Formula & Symmetry & Case & Theory & Remark & Result & experiment \\
\hline
ordered Zr$_{1.5}$Ti$_{0.5}$Rh & P4/mmm & - & r²SCAN & - & field gradient Vzz (Ti) 4.67 ×10²¹ V/m²; field gradient's asymmetry (Ti) 0.00; quadrupole coupling size (Ti) 27.9 MHz; highest NQR line (Ti) 5.97 MHz; field gradient Vzz (Rh) -5.45 ×10²¹ V/m²; field gradient's asymmetry (Rh) 0.00 & - \\
BaNbO2N & P4mm & - & r²SCAN & - & energy above hull 25 meV/atom; cohesive energy 6.31 eV/atom; density 6.26 g/cm³ & - \\
ZrTa4Nb & P-3m1 & - & r²SCAN & - & states at the Fermi level per eV per atom of its element (Zr 4d) 1.22; states at the Fermi level per eV per atom of its element (Ta 5d) 1.17; states at the Fermi level per eV per atom of its element (Nb 4d) 1.20 & - \\
BaSb2Te4 & Cmcm & - & r2SCAN+rVV10 & - & mean Bader basin volume (Ba) 29.1 Å³; mean Bader basin volume (Sb) 25.3 Å³; mean Bader basin volume (Te) 41.8 Å³ & - \\
Cs₃ZnF₅ (101) surface & I4/mcm & - & r²SCAN & - & surface energy 0.26 J/m² & - \\
SmSF & P4/nmm & - & r²SCAN & - & rms displacement at 298 K (Sm, c) 0.074 Å; rms displacement at 298 K (Sm, perpendicular to c) 0.067 Å; rms displacement at 298 K (S, c) 0.077 Å; rms displacement at 298 K (S, perpendicular to c) 0.074 Å; rms displacement at 298 K (F, c) 0.084 Å; rms displacement at 298 K (F, perpendicular to c) 0.090 Å & - \\
Bi$_{2}$Ge$_{3}$Te$_{6}$ & R$\bar{3}$m & - & HSE06 with spin–orbit coupling & - & undoped Seebeck coefficient (a, 300 K) 175 μV/K & - \\
SnGeO4 & I-4m2 & 1 + 1 superlattice & MACE-MPA-0 (machine-learned potential) & - & volume 12.6 Å³ per atom & - \\
CuAu-ordered InGaP2 & P-4m2 & Mg on Ga's site, in the growth that favours it most & r2SCAN with HSE06 band edges & - & formation energy with Fermi level in mid gap 0.20 eV & - \\
Pd$_{7}$Ni$_{2}$Te & C2/m & - & GGA-PBEsol & the magnetic order is undecided & largest atomic moment 0.85 μB; magnetisation 0.18 T; size of the spin polarisation at Fermi level 51 %; lead of parallel spins over the best other order 0.0 meV per magnetic atom & - \\
(110) Ga$_{5}$As$_{3}$S$_{3}$ surface & Pmm2 & - & r2SCAN+rVV10 & - & surface energy 0.81 J/m² & - \\
α-AlCaF$_{5}$ & - & Ca$_{\mathrm{i}}$ & DD-RSH-CAM & further charges may be stable & transition level above valence band (+2/+1) 11.72 eV; transition level below conduction band (+2/+1) 2.65 eV; transition level above valence band (+1/0) 12.87 eV; transition level below conduction band (+1/0) 1.50 eV & - \\
CsCrO₃(OH) & P2₁/c & - & r²SCAN & - & electron density of states mass 6.7 m_e; effective density of conduction states at 300 K 4.3e+20 per cm³; distance to the next conduction band 0.00 eV; hole mass 46 m_e; hole density of states mass 26 m_e; effective density of valence states at 300 K 3.3e+21 per cm³ & - \\
diamond (C) & - & -0.5% uniaxial deformation along [110] & PET-OMat-S (machine-learned potential) & - & mean lattice thermal conductivity at 300 K 2243 W/(m K); mean lattice thermal conductivity at 300 K with a single isotope of each element 3179 W/(m K) & unstrained C (diamond, Fd-3m): thermal conductivity = 2000 W/(m K) (type I) \\
Bi$_{2}$MnSr & I$\bar{4}$m2 & external pressure of 1.5 GPa & HSE & - & largest spin moment on one atom 4.478 μB & Bi2MnSr (I4/mmm) at ambient pressure: ordered moment = 3.75 μB (single crystal, for Mn, 10 K, single-crystal neutron diffraction) \\
RhRu$_{2}$Ti$_{3}$ & P4/mmm & - & r²SCAN & - & formation energy -0.82 eV per atom & - \\